According to HSE06@PBE, Li6PAs (space group No. 187) (+1.5% biaxial strain in the (10-10) plane) has a calculated bandgap energy of 1.3 eV. According to DFT (PBEsol), SiP2O7 (space group P63/m) (+1.5% biaxial strain in the (0001) plane) has an atomic volume of 12 Å^3/atom. When unstrained SiP2O7 (P21/c) is measured, the volume is 10.88 Å³/atom (diffraction). At the LAK level, Al4PAs3 (space group No. 160) (remark: doubtful: it includes the strain energy of another functional's geometry) shows a formation energy of -0.6 eV atom⁻¹. According to PBEsol+DMFT at 600 K with a fixed double counting, FeCoSi (space group No. 62) (double counting: fixed, kelvin: 600) has a spectral weight on magnetic ions normalised to the total at the poorer edge of the DMFT energy gap, assigned 0 if there is no gap or a broad band sets it of 0.0 %.